Comparing methods with experiment: formation energy

Sr5Si3 (I4/mcm)
- calculated, r²SCAN: -0.482 eV/atom
- calculated, MACE-MPA-0 (machine-learned potential): -0.401 eV/atom
- calculated, GGA-PBE: -0.399 eV/atom
- calculated, GGA-PBEsol: -0.427 eV/atom
- calculated, PET-OMat-S (machine-learned potential): -0.397 eV/atom
- expt.: -350 kJ/mol, or -0.454 eV/atom (formation enthalpy, powder, 298 K, Knudsen effusion mass spectrometry and weight loss)

CaC2-type LuC2
- calculated, revPBE+D3: -0.186 eV/atom
- calculated, DFT-LDA: -0.183 eV/atom
- calculated, HSE: -0.172 eV/atom
- calculated, r²SCAN: -0.312 eV/atom
- calculated, GGA-PBE: -0.146 eV/atom
- expt.: -117 kJ/mol, or -0.404 eV/atom (formation enthalpy, 298 K)

YI3 (R-3)
- calculated, r²SCAN+rVV10: -1.624 eV/atom
- calculated, r²SCAN+D4: -1.642 eV/atom
- calculated, DFT-LDA: -1.806 eV/atom
- calculated, HSE06+D3: -1.607 eV/atom
- calculated, MACE-MPA-0+D3(BJ) (machine-learned potential): -1.782 eV/atom
- expt.: -147.4 kcal/mol, or -1.598 eV/atom (formation enthalpy, 298 K)
- expt.: -615.2 kJ/mol, or -1.594 eV/atom (formation enthalpy, 298 K, solution calorimetry in 4 N HX)

hexagonal Laves phase TiFe2
- calculated, GGA-PBEsol: -0.336 eV/atom
- calculated, r²SCAN: -0.211 eV/atom
- calculated, PET-OMat-S (machine-learned potential): -0.292 eV/atom
- calculated, GGA-PBE: -0.295 eV/atom
- calculated, SevenNet-l3i5 (machine-learned potential): -0.335 eV/atom
- expt.: -87.4 kJ/mol, or -0.302 eV/atom (formation enthalpy, hexagonal, 298 K)
- expt.: -87.446 kJ/mol, or -0.30211 eV/atom (formation enthalpy, 298 K)

B2 YRh (Pm-3m)
- calculated, DFT-LDA: -0.828 eV/atom
- calculated, GGA-PBE: -0.833 eV/atom
- calculated, PET-OMATPES (a learned potential that was trained on r²SCAN), at its own relaxed structure and not DFT's: -0.898 eV/atom
- calculated, GGA-PBEsol: -0.805 eV/atom
- calculated, PBE0: -1.042 eV/atom
- expt.: -152 kJ/mol, or -0.789 eV/atom (formation enthalpy)
- expt.: -152.2 kJ/mol, or -0.7887 eV/atom (formation enthalpy, powder, direct synthesis calorimetry at 1473 K)

V2O5 (Pmmn)
- calculated, HSE: -2.351 eV/atom
- calculated, GGA-PBE: -2.292 eV/atom
- calculated, PBE0: -2.376 eV/atom
- expt.: -373 kcal/mol, or -2.31 eV/atom (formation enthalpy, 298 K)
- expt.: -1600 kJ/mol, or -2.4 eV/atom (formation enthalpy, 298 K)

B2O3-I
- calculated, r²SCAN: -2.544 eV/atom
- calculated, HSE: -2.47 eV/atom
- calculated, DFT-LDA: -2.693 eV/atom
- calculated, PBE0: -2.469 eV/atom
- calculated, GGA-PBEsol: -2.45 eV/atom
- expt.: -1273.5 kJ/mol, or -2.6398 eV/atom (formation enthalpy, hexagonal, 298 K)
- expt.: -302 kcal/mol, or -2.62 eV/atom (formation enthalpy, α, hexagonal, 298 K)
- expt.: -1272.8 kJ/mol, or -2.6383 eV/atom (formation enthalpy, hexagonal, 298 K)
- expt.: -1272.8 kJ/mol, or -2.6383 eV/atom (formation enthalpy, α (hexagonal), single crystal)

skinnerite (Cu3SbS3)
- calculated, r²SCAN: -0.265 eV/atom
- expt.: -189.3 kJ/mol, or -0.2803 eV/atom (formation enthalpy, powder, 298 K, EMF with solid electrolyte)
- expt.: -219 kJ/mol, or -0.3243 eV/atom (formation enthalpy, powder, 298 K, EMF with a Cu+ solid electrolyte)

orthorhombic BiF3
- calculated, GGA-PBEsol: -2.424 eV/atom
- calculated, DFT-LDA: -2.497 eV/atom
- calculated, GGA-PBE: -2.454 eV/atom
- calculated, r²SCAN+D4: -2.645 eV/atom
- calculated, r²SCAN: -2.612 eV/atom
- expt.: -899.6 kJ/mol, or -2.331 eV/atom (formation enthalpy, solution calorimetry)

NdOCl (P4/nmm)
- calculated, PBE0: -3.24 eV/atom
- calculated, DFT-LDA: -3.353 eV/atom
- calculated, HSE: -3.209 eV/atom
- calculated, r²SCAN: -3.39 eV/atom
- calculated, GGA-PBE: -3.03 eV/atom
- expt.: -980 kJ/mol, or -3.4 eV/atom (formation enthalpy, powder, 298 K)
- expt.: -241.7 kcal/mol, or -3.494 eV/atom (formation enthalpy, 298 K)
- expt.: -1000 kJ/mol, or -3.456 eV/atom (formation enthalpy, powder, average of published experimental values)
- expt.: -1010 kJ/mol, or -3.489 eV/atom (formation enthalpy, powder, 298 K, oxide melt drop solution calorimetry)

C15 SmRh2
- calculated, GGA-PBE: -0.682 eV/atom
- calculated, GGA-PBEsol: -0.677 eV/atom
- calculated, HSEsol: -0.836 eV/atom
- calculated, MACE-MPA-0 (a learned potential that was trained on PBE), at its own relaxed structure and not DFT's: -0.702 eV/atom
- calculated, OFR2: -0.701 eV/atom
- expt.: -197 kJ/mol, or -0.679 eV per atom (formation enthalpy, by direct synthesis calorimetry)
- expt.: -196.5 kJ/mol, or -0.6789 eV/atom (formation enthalpy, direct synthesis calorimetry at 1273 K)

alpha-Pt2Si
- calculated, revPBE: -0.712 eV/atom
- calculated, the learned potential PET-MAD (at r²SCAN's structures), by a learned potential: -0.755 eV/atom
- calculated, DFT-LDA: -0.756 eV/atom
- calculated, RPA@r²SCAN: -0.664 eV/atom
- calculated, HSE06+D3: -0.849 eV/atom
- expt.: -213 kJ/mol, or -0.737 eV/atom (formation enthalpy, 298 K)
- expt.: -190 kJ/mol, or -0.64 eV/atom (formation enthalpy, 298.15 K, calorimetry)
- expt.: -213.4 kJ/mol, or -0.73719 eV/atom (formation enthalpy)